First-principles data

FeTe5 [C2/m] by PBEsol -> volume 27.7 A^3/atom
orthorhombic AgGaTeS [Pna2_1] by r2SCAN -> volume 25.7 A^3/atom
rhombohedral Ta3AsP6O24 [R3] by r2SCAN -> volume 14.2 A^3/atom
monoclinic CsAgO2 [C2/c] by HSE06 -> volume 24.9 A^3/atom
MgSnAs2 [Pna21] by r2SCAN+rVV10 -> volume 27.4 A^3/atom
cubic Ni8IrS8 [Fm-3m] by r2SCAN -> volume 14.6 A^3/atom
HfTiMnIr [P4mm] by HSE06 -> volume 15.1 A^3/atom
rhombohedral TaFe3 [R-3m] by r2SCAN -> volume 13.0 A^3/atom
NaZn(SO4)F [C2/c] by r2SCAN -> volume 11.6 A^3/atom
tetragonal CaSr3S4 [P4/mmm] by r2SCAN -> volume 26.5 A^3/atom
La2Sb0.25Bi0.75 [I4/mmm], configurationally random alloy by r2SCAN+rVV10 -> volume 33.6 A^3/atom
cubic LiAlSi [F-43m] by LDA -> volume 16.7 A^3/atom [experiment: volume = 17.38 Å³/atom (diffraction)]
As2Se3 [P21/m] by r2SCAN+rVV10 -> volume 23.9 A^3/atom [experiment: As2Se3 (P21/c): volume = 25.93 Å³/atom (diffraction)]
tetragonal Sc3Ir2Tl [P4/mmm] by SG4 -> volume 18.5 A^3/atom
rhombohedral Ta2O3(SeO4)2 [R-3m] by r2SCAN+rVV10 -> volume 14.2 A^3/atom
tetragonal ScSbO4 [I4_1md] by r2SCAN+rVV10 -> volume 11.8 A^3/atom
tetragonal LaMg6Ag2 [P4/mmm] by r2SCAN -> volume 23.4 A^3/atom
tetragonal V2CrAl [P4/mmm] by r2SCAN -> volume 13.8 A^3/atom
monoclinic HgSc2Se2Te2 [C2] by HSE06 -> volume 33.9 A^3/atom
orthorhombic Zr2CoNi3Ge3 [Amm2], +1% (001) biaxial strain by PET-OMat-S (machine-learned potential) -> volume 14.6 A^3/atom
orthorhombic RbTlGeCl5Br [Imm2] by rev-vdW-DF2 -> volume 27.5 A^3/atom
tetragonal CuMnSe2 [P-42m] by r2SCAN -> volume 22.4 A^3/atom
rhombohedral Sc4RhCo2Hg [R-3m], +2.4% (0001) biaxial strain by r2SCAN (remark: doubtful) -> volume 18.2 A^3/atom
aluminum antimonide by PBEsol -> volume 29.2 A^3/atom [experiment: volume = 28.86 Å³/atom (diffraction)]